DFT-r2SCAN gives tetragonal Cs3NbF8 (space group I-42m, no. 121) (remark: without LO-TO splitting) a maximum zone-center phonon frequency (no LO-TO splitting) of 568 cm^-1.
DFT-PBEsol gives rhombohedral NaInSe2 (space group R-3m, no. 166) (remark: without LO-TO splitting) a maximum zone-center phonon frequency (no LO-TO splitting) of 201 cm^-1.
DFT-PBE predicts that D022 vanadium trialuminide (-2.4% uniaxial strain along [110]) (remark: without LO-TO splitting) has a maximum zone-center phonon frequency (no LO-TO splitting) of 422 cm^-1.
DFT-HSE06 predicts that tetragonal LuBi2O4Cl (space group P4/mmm, no. 123) (remark: without LO-TO splitting) has a maximum zone-center phonon frequency (no LO-TO splitting) of 568 cm^-1.
DFT-PBEsol predicts that tetragonal palladous oxide (remark: without LO-TO splitting) has a maximum zone-center phonon frequency (no LO-TO splitting) of 600 cm^-1. Experiment gives it a highest zone-centre phonon of 651 cm⁻¹ (single crystal, polarized Raman scattering).
PET-MAD-S 1.6 (machine-learned potential) gives gamma-TiAl (space group P4/mmm) (+3% biaxial strain in the (001) plane, other dimensions held) (remark: without LO-TO splitting) a maximum zone-center phonon frequency (no LO-TO splitting) of 307 cm^-1.
PET-OMAD-S (machine-learned potential) predicts that matlockite-type BaFBr (space group P4/nmm) (remark: without LO-TO splitting) has a maximum zone-center phonon frequency (no LO-TO splitting) of 255 cm^-1.
PET-MAD-S 1.6 (machine-learned potential) gives MgGeO3 (space group R-3c) (remark: without LO-TO splitting) a maximum zone-center phonon frequency (no LO-TO splitting) of 807 cm^-1. Measurements on MgGeO3 (R-3) find a highest zone-centre phonon of 722 cm⁻¹ (powder, Raman and infrared spectroscopy).
PET-OMAD-S (machine-learned potential) predicts that ilmenite magnesium metastannate (remark: without LO-TO splitting) has a maximum zone-center phonon frequency (no LO-TO splitting) of 610 cm^-1.
r2SCAN+rVV10 gives monoclinic K2TeSe4 (space group C2/m, no. 12) (remark: without LO-TO splitting) a maximum zone-center phonon frequency (no LO-TO splitting) of 252 cm^-1.
DFT-PBEsol gives hexagonal NbMo2CN2 (space group P-6m2, no. 187) (remark: without LO-TO splitting) a maximum zone-center phonon frequency (no LO-TO splitting) of 684 cm^-1.
DFT-PBEsol gives HfSiC2 (space group P3m1) (remark: without LO-TO splitting) a maximum zone-center phonon frequency (no LO-TO splitting) of 785 cm^-1.
DFT-r2SCAN gives AlB2-type MgB2 (space group P6/mmm) (-2.4% biaxial strain in the (11-20) plane) (remark: without LO-TO splitting) a maximum zone-center phonon frequency (no LO-TO splitting) of 732 cm^-1.
DFT-PBEsol predicts that HfWC (space group P3m1) (remark: without LO-TO splitting) has a maximum zone-center phonon frequency (no LO-TO splitting) of 654 cm^-1.
DFT-PBEsol predicts that cubic LaPb3 (space group Pm-3m, no. 221) (at 8 GPa) (remark: without LO-TO splitting) has a maximum zone-center phonon frequency (no LO-TO splitting) of 146 cm^-1.
PET-OMAD-S (machine-learned potential) gives collapsed tetragonal calcium iron arsenide (remark: without LO-TO splitting) a maximum zone-center phonon frequency (no LO-TO splitting) of 329 cm^-1.
DFT-PBEsol predicts that NbMoAlC (space group P-6m2) (remark: without LO-TO splitting) has a maximum zone-center phonon frequency (no LO-TO splitting) of 656 cm^-1.
DFT-r2SCAN gives monoclinic LiSbP2Se6 (space group P21, no. 4) (remark: without LO-TO splitting) a maximum zone-center phonon frequency (no LO-TO splitting) of 519 cm^-1.
r2SCAN+rVV10 predicts that orthorhombic Rb2SiP2 (space group Ibam, no. 72) (remark: without LO-TO splitting) has a maximum zone-center phonon frequency (no LO-TO splitting) of 483 cm^-1.
DFT-r2SCAN gives monoclinic LiAlSiO4 (space group Pc, no. 7) (remark: without LO-TO splitting) a maximum zone-center phonon frequency (no LO-TO splitting) of 1023 cm^-1.
r2SCAN+rVV10 predicts that tetragonal ZrO(ClO2)2 (space group P4bm, no. 100) (remark: without LO-TO splitting) has a maximum zone-center phonon frequency (no LO-TO splitting) of 895 cm^-1.
DFT-PBEsol predicts that zinc-blende CdSe (space group F-43m) (+2.4% biaxial strain in the (111) plane) (remark: without LO-TO splitting) has a maximum zone-center phonon frequency (no LO-TO splitting) of 163 cm^-1. In the lab, unstrained CdSe (zincblende, F-43m) shows a zone-centre TO phonon of 169 cm⁻¹ (300 K).
PET-OMAD-S (machine-learned potential) predicts that alpha-elemental tin (space group Fd-3m, no. 227) (remark: without LO-TO splitting) has a maximum zone-center phonon frequency (no LO-TO splitting) of 183 cm^-1. Measurements on Sn (alpha-Sn, diamond structure, Fd-3m) find a highest zone-centre phonon of 197 cm⁻¹ (film, Raman spectroscopy).
PET-OMAD-S (machine-learned potential) gives MgAg2In (space group Fm-3m) (remark: without LO-TO splitting) a maximum zone-center phonon frequency (no LO-TO splitting) of 203 cm^-1.